First-principles data

At the HSE06 level, Zr2CO (P4/mmm) shows an E_f of -1.81 eV/atom.

At the HSE06 level, RbGaSiO4 (P31c) shows a calculated smallest direct gap of 5.88 eV and a calculated band gap including spin-orbit coupling of 5.87 eV.

At the r2SCAN shifted to the HSE06 gap level, Ta2Co2GaSb (I-42d) shows an ordinary index no at 589 nm (E ⊥ c) of 5.72 and an index of refraction for c-polarized light (589 nm) of 5.75.

At the r2SCAN level, VCrAlC (R3m) shows a Vzz(C) of 0.40 ×10²¹ V/m² and an electric field gradient asymmetry η at the carbon nucleus of 0.59.

According to r2SCAN, UW3N8 (Pm-3m) has an electronic DOS in a window of about ±0.4 eV centered on the Fermi energy of 0.512 states/eV per atom.

According to r2SCAN+rVV10, RbMgRuCl6 (P312) has a calculated VBM–CBM gap of 0.67 eV.

According to r2SCAN, MgTeO4 (P2/c) has an electron effective mass along b of 0.36 m0, an electron m* at 29° relative to the a–b plane normal of 0.38 m0 and an electron m* at 29° relative to the a axis of 0.48 m0.

At the r2SCAN level, TiFe2Co2Au (Imm2) (-1% isotropic strain within the (001) plane) (remark: doubtful) shows an atomic volume of 12.9 A^3/atom.

According to optB86b-vdW, Bi2SbS4 (Imma) (remark: doubtful: it includes the strain energy of another functional's geometry) has an E_f of -0.36 eV/atom.

According to r2SCAN, a (001) slab of Sr2AuGa7 (P4mm) (outermost layer half a layer of Sr, subsurface Ga, 2 Ga and Au) has an E_vac − EF of 2.22 eV.

According to r2SCAN, IrPt2Al3 (P4/mmm) has a first-neighbor distance r(Ir–Al) of 2.60 Å and a first-neighbor distance r(Pt–Al) of 2.67 Å.

According to r2SCAN+U and HSE06, FeInAlF6 (C2) has a high-frequency relative permittivity of 2.35, an ionic contribution to the dielectric constant of 10.1, a RI of 1.53, a double refraction of 0.005, a reflectivity below the band gap of 0.044 and an electronic dipole polarizability of 10.5 Å³ per formula unit.

According to r2SCAN+rVV10, C18H28CoN14O2S2 (P-1) has a ΔE_hull of 196 meV atom⁻¹, a cohesive energy (E_coh) of 4.56 eV/atom and a D_calc of 1.58 g/cc.

At the SG4 level, CuScSe2 (I-42d) shows a B0 of 65 GPa.

At the PBEsol level, SrLaAgS3 (C2/m) (remark: doubtful) shows a ⟨ε∞⟩ of 7.048 and a direction-averaged n(0) of 2.655.

According to r2SCAN, Er3NiGaS7 (P63) has a mean Ni spin moment together with the spin it induces in its surroundings of 1.91 Bohr magnetons.

According to r2SCAN, La2Pt4Ga3Sn (P-4m2) has a N(EF) with SOC of 0.53 per eV per atom.

At the r2SCAN+rVV10 shifted to the HSE06 gap level, C16H17BrO4 (P21) shows a long-wavelength index of refraction of 1.68, a high-frequency relative permittivity of 2.84, a 589 nm refractive index of 1.72, a long-wavelength Δn of 0.146, a birefringence at 589 nm of 0.149 and a V-number of 26.

At the r2SCAN level, Gd(IO3)3 (gadolinium iodate) (P21/c) shows a B0 of 34 GPa.

According to HSE06, a H interstitial defect adjacent to Ca incorporated on the Y sublattice (H_i–Ca_Y) in C-type yttrium oxide has an E_bind (energy released on pairing) for (Ca_Y–H_i) (q = +1) from Ca_Y (q = 0) + H_i (q = +1) of 0.25 eV, an E_bind (energy released on pairing) for (Ca_Y–H_i) (q = 0) from Ca_Y (q = -1) + H_i (q = +1) of 0.47 eV and an E_bind (energy released on pairing) for (Ca_Y–H_i) (q = -2) from Ca_Y (q = -1) + H_i (q = -1) of -0.29 eV.

According to r2SCAN and r2SCAN+rVV10, BeSe (P-3m1) has a high-frequency relative permittivity of 4.94, an ionic contribution to the dielectric constant of 1.44, a RI of 2.22, a double refraction of 0.240, a reflectivity below the band gap of 0.144 and an electronic dipole polarizability of 5.00 Å³ per formula unit. In experiments on BeSe (F-43m), the electronic permittivity is 6.1.

According to r2SCAN, Ca3ZnAl4O10 (Pca21) (remark: signs depend on the cell's orientation) has an ionic part of the EO coefficient r33 of -0.24 pm/V, an ionic part of the EO coefficient r51 of 0.19 pm/V, an ionic part of the EO coefficient r13 of -0.15 pm/V, an ionic part of the EO coefficient r23 of 0.20 pm/V and an ionic part of the EO coefficient r42 of 0.11 pm/V.

At the r2SCAN+rVV10 level, BaCdSbCl (P4/nmm) shows a ΔE_hull of 15 meV atom⁻¹, a cohesive energy (E_coh) of 3.46 eV/atom, a D_calc of 5.67 g/cc and an energy of formation including the spin-orbit interaction of -1.548 eV/atom.

According to PBEsol, Fe2MnGeN (I4/mcm) (remark: not the ground state; doubtful) has an E_f of -0.31 eV/atom.